Computed values

According to r2SCAN+U, CoV2O6 (space group C2/c) has a ΔE_hull of 0.0 meV atom⁻¹ and a ρ of 3.56 g cm⁻³.
At the r²SCAN level, MgTi2Ir5B2 (space group P4/mbm) shows an absolute value of the nuclear quadrupole coupling constant of boron of 0.359 MHz and a position of the highest-frequency peak in the boron NQR spectrum of 0.191 MHz.
At the r²SCAN level, MgNiAu2 (space group P4/mmm) shows an ε″ (interband, 0.5 eV) of 47, an ε″ (interband, 0.75 eV) of 32, an ε″ (interband, 1 eV) of 41, an ε″ (interband, 1.25 eV) of 40, an ε″ (interband, 1.5 eV) of 27 and an ε″ (interband, 2 eV) of 21.
At the r²SCAN level, Sc8P3NS4 (space group R-3m) shows an E_f of -1.94 eV/atom.
According to r²SCAN, YAgGe2S6 (space group C2/c) has an inverse volume compressibility of 43.9 GPa.
At the r2SCAN+rVV10 level, C11H19NO5 (space group P2_1) shows an average electron effective mass of 18.00 m₀.
At the r²SCAN level, the (0001) ordered Mg0.25Zn0.75 surface (space group R-3m) (outermost layer MgZn2, subsurface 3 Zn) shows a work function of 4.45 eV.
Experiment gives Sb2Se3 (Pnma) a formation enthalpy of -128.7 kJ/mol (298.15 K, weighted average of two determinations, calorimetry). According to HSE06+D3, Sb2Se3 (space group Pnma) has an E_f of -0.28 eV/atom.
According to HSE, Mn2CrTaO6 (space group R3) has a theoretical bandgap of 3.85 eV.
According to r²SCAN, PtSi3As2 (space group P1) has a r2SCAN E_g w/o SOC of 0.51 eV.
According to r²SCAN, Sc3ZnGa2 (space group P-3m1) has an average Bader charge of Sc of 1.40 e, an average Bader charge of Zn of -1.14 e and an average Bader charge of Ga of -1.52 e.
According to r²SCAN, Ca4AgSnN2 (space group Amm2) has an a-axis lattice constant of 4.963 Å, a cell parameter along the b axis of 3.547 Å, a c-axis lattice parameter of 19.41 Å, a ρ of 4.032 g cm⁻³ and a nearest-neighbor distance averaged over all atoms of 2.487 Å.
According to r2SCAN with HSE06 band edges, Ti vacancy in ZrTiO4 (space group P2/c) (in the growth that favours it most) has a formation energy at the VBM for charge state -3 of 12.27 eV and a formation energy at the VBM for charge state -4 of 14.06 eV.
According to r²SCAN, a neutral N vacancy (site 1 of 3) in Zr7CN6 (space group C2/m) (42-atom cell) has an electronic DOS in a window of about ±0.4 eV centered on the Fermi energy of 0.311 states/eV per atom.
At the DD-RSH-CAM level, F vacancy in InF3 (space group R-3c) shows a transition level (+1/-1) above E_v of 8.26 eV and a transition level (+1/-1) below E_c of 2.14 eV.
At the r2SCAN with HSE06 band edges level, C substituting for Si (C_Si) in hexagonal WSi2 (in the growth limit that most favours this defect) shows a formation energy with the Fermi level at midgap of 4.05 eV.
At the GGA-PBEsol level, NaAg3HfS4 (space group P-43m) shows a ν_H of 0.341, a polycrystalline longitudinal sound velocity of 3.415 km/s, a v_t (polycrystal) of 1.678 km/s, a Debye temperature (elastic) of 193.9 K and a directionally averaged hole effective mass (harmonic mean) of 0.710 m₀.
At the r2SCAN+rVV10 level, Rb2EuI4 (space group Pbam) shows a ΔE_hull of 7 meV atom⁻¹, a cohesive energy (E_coh) of 3.19 eV/atom, a ρ of 4.24 g cm⁻³ and a formation energy per atom including spin-orbit coupling of -1.764 eV/atom.
According to PET-OMat-S+D3(BJ) (machine-learned potential), RbAlSi (space group P6_3/mmc) has a V/N of 29.6 Å3/atom.
At the r²SCAN level, Y2TiIr2 (space group C2/c) shows a CIE 1976 lightness of 75, an a* coordinate in CIELAB color space of 2, a color parameter b* of 0.00 and a CIELAB chroma C* of 2.
As measured, La2TeO6 (P212121) has a band gap of 4.3 eV (powder, diffuse reflectance) and an optical gap of 4.3 eV (roughly, at an unstated temperature, from a diffuse-reflectance Tauc plot, on a powder). According to r²SCAN, La2TeO6 (space group P21/c) has a theoretical direct band gap of 4.35 eV and a bandgap calculated with spin–orbit coupling (SOC) of 4.24 eV.
At the r2SCAN+U level, Mg14CoVO16 (space group P4/mmm) shows a one-dimensional rms displacement of Mg atoms at 0 K of 0.047 Å, a one-dimensional rms displacement of Co atoms at 0 K of 0.038 Å, a one-dimensional rms displacement of V atoms at 0 K of 0.036 Å and a one-dimensional rms displacement of O atoms at 0 K of 0.051 Å.
At the r²SCAN level, Zr2TiAuO (space group P4/mmm) shows an average Bader charge of Zr of 1.43 e, an average Bader charge of Ti of 1.04 e, an average Bader charge of Au of -2.32 e and an average Bader charge of O of -1.58 e.
At the a dielectric-dependent hybrid with spin–orbit coupling level, the Y0.5Bi0.5Sc0.5In0.5O3/AgTaO3 heterojunction on AgTaO3(001) (remark: this method failed a lab check: barrier for electrons) shows a conduction-band offset (second layer minus the first layer) of -1.368 eV.
According to r²SCAN, SrPdRhO6 (space group P312) has a ΔE_hull of 72 meV atom⁻¹, a cohesive energy (E_coh) of 4.31 eV/atom and a ρ of 5.25 g cm⁻³.
At the r²SCAN level, NH4BePO4 (space group Pna2_1) shows a C44 of 56.0 GPa, a C55 of 28.8 GPa and a C66 of 56.8 GPa.
According to r²SCAN, LaPtGe (space group P-6m2) has a density of states at the Fermi level of 0.74 per eV per atom.
At the r²SCAN level, YSc2HfP4 (space group P2/m) shows a mean Y Bader volume of 14.1 Å3, a mean Sc Bader volume of 10.7 Å3, a mean Hf Bader volume of 13.7 Å3 and a mean P Bader volume of 26.6 Å3.
At the r2SCAN+U shifted to the HSE06 gap level, Mn2In2O7 (space group Fd-3m) shows a refractive index n (λ → ∞) of 2.45, an electronic contribution to the dielectric constant of 6.02, a real part of the complex refractive index at 589 nm of 2.61, an Abbe number V_d of 11, a direct-transition absorption onset at α = 1 × 10⁴ cm⁻¹ of 3.24 eV and a theoretical optical absorption onset relative to E_g of 0.59 eV.
According to r²SCAN, AgScHfS4 (space group Imma) has a C11 of 126 GPa, a C12 of 47.0 GPa, a C13 of 62.3 GPa, a C22 of 110 GPa, a C23 of 66.7 GPa and a C33 of 99.3 GPa.
At the r2SCAN+U+rVV10 level, K4W2OCl10 (space group I4/mmm) shows a net magnetization of 0.00 μB/atom.
At the r2SCAN+U level, MgMnUO6 (space group P4_2nm) shows an EFG tensor eigenvalue V_zz for Mg of -0.59 ×10²¹ V/m², a Mg quadrupolar asymmetry parameter η_Q of 0.42, an absolute value of the nuclear quadrupole coupling constant of magnesium of 2.82 MHz, a position of the highest-frequency peak in the magnesium NQR spectrum of 0.817 MHz, an EFG tensor eigenvalue V_zz for Mn of 1.96 ×10²¹ V/m² and a Mn quadrupolar asymmetry parameter η_Q of 0.37.